DFT results

We ran PBEsol on ordered Hf0.5Zr0.5O2 in Pmn2_1 (+3% uniaxial deformation along [100]) and found that its computed smallest valence-to-conduction band gap at the same k-point is 3.367 eV.
When orthorhombic TcRuB4(001) surface in Pmmn is calculated with r2SCAN, the surface energy is 2.9 J m⁻².
When orthorhombic Ti2IrZn in Cmcm is calculated with r2SCAN, the Zn quadrupolar coupling magnitude is 7.01 MHz and the highest zero-field quadrupole resonance frequency of the Zn nuclei is 2.10 MHz.
When trigonal Tl3IBr2 in P-3m1 is calculated with r2SCAN+rVV10, the principal EFG component V_zz at the I site is 3.08 ×10²¹ V/m², the electric field gradient asymmetry η at the iodine nucleus is 0.00, the I quadrupolar coupling magnitude is 51.2 MHz, the highest zero-field quadrupole resonance frequency of the I nuclei is 15.4 MHz, the principal EFG component V_zz at the Br site is -1.34 ×10²¹ V/m² and the electric field gradient asymmetry η at the bromine nucleus is 0.00.
We ran r2SCAN on monoclinic LaYPd in P2_1/c and found that its principal EFG component V_zz at the Pd site is 10.2 ×10²¹ V/m², its electric field gradient asymmetry η at the palladium nucleus is 0.83, its Pd quadrupolar coupling magnitude is 163 MHz and its highest zero-field quadrupole resonance frequency of the Pd nuclei is 44.2 MHz.
We ran r2SCAN on orthorhombic AlNbO3 in Pca2_1 and found that its mass per unit volume is 5.11 g cm⁻³ and its cohesive energy is 6.62 eV per atom.
When Y on the Cd site in wurtzite CdSe is calculated with DD-RSH-CAM (remark: further charges may be stable), the ε(1+/0) − E_v is 2.09 eV and the E_c − ε(1+/0) is 0.02 eV.
We ran PBEsol on zinc-blende GaN and found that its polycrystalline P-wave velocity is 7.354 km s⁻¹, its aggregate shear-wave velocity V_S is 4.181 km s⁻¹ and its Debye temperature from elastic constants is 615.4 K. Experiment gives GaN (P63mc) a longitudinal speed of sound of 7.799 km/s (single crystal, average of measured single-crystal elastic constants) and a transverse speed of sound of 4.444 km/s (single crystal, average of measured single-crystal elastic constants). Experiment gives GaN (wurtzite, P63mc) a Debye temperature of 600 K.